Simulation summary

[MACE-MPA-0 (machine-learned potential)] rhombohedral Pd6Te3Se [R3, #146] (remark: without LO-TO splitting): top zone-centre optical mode = 145 cm⁻¹
[rVV10] 1T-MnSe2 [P-3m1], +0.75% biaxial strain in the (0001) plane (remark: without LO-TO splitting): top zone-centre optical mode = 267 cm⁻¹
[DFT-PBEsol] rhombohedral cesium iodate [R3m, #160], in the unit cell of RbIO3 (remark: without LO-TO splitting): top zone-centre optical mode = 709 cm⁻¹
[DFT-PBEsol] hexagonal CuSn [P6/mmm, #191] (remark: without LO-TO splitting): top zone-centre optical mode = 200 cm⁻¹
[DFT-r2SCAN] orthorhombic Na3BeAlSi2O8 [P2_12_12, #18] (remark: without LO-TO splitting): top zone-centre optical mode = 1098 cm⁻¹
[r2SCAN+U] FeCr4F12 [Immm] (remark: has imaginary modes; without LO-TO splitting): top zone-centre optical mode = 549 cm⁻¹
[DFT-r2SCAN] hexagonal Sc2Sn [P6_3/mmc, #194] (remark: without LO-TO splitting): top zone-centre optical mode = 242 cm⁻¹
[DFT-PBEsol] YAuIn [P-62m] (remark: without LO-TO splitting): top zone-centre optical mode = 172 cm⁻¹
[MACE-MPA-0 (machine-learned potential)] tetragonal AuZrP2 [P4/nmm, #129] (remark: without LO-TO splitting): top zone-centre optical mode = 269 cm⁻¹
[DFT-PBEsol] orthorhombic Ga3AlP4 [Pmm2, #25] (remark: without LO-TO splitting): top zone-centre optical mode = 442 cm⁻¹
[DFT-r2SCAN] Al5PSb4 [I-4], +1.2% biaxial strain in the (001) plane (remark: without LO-TO splitting): top zone-centre optical mode = 384 cm⁻¹
[DFT-r2SCAN] PrPO4 [P21/c] (remark: without LO-TO splitting): top zone-centre optical mode = 1095 cm⁻¹ [measured: highest zone-centre phonon = 1094 cm⁻¹ (powder, 295 K, infrared absorption)]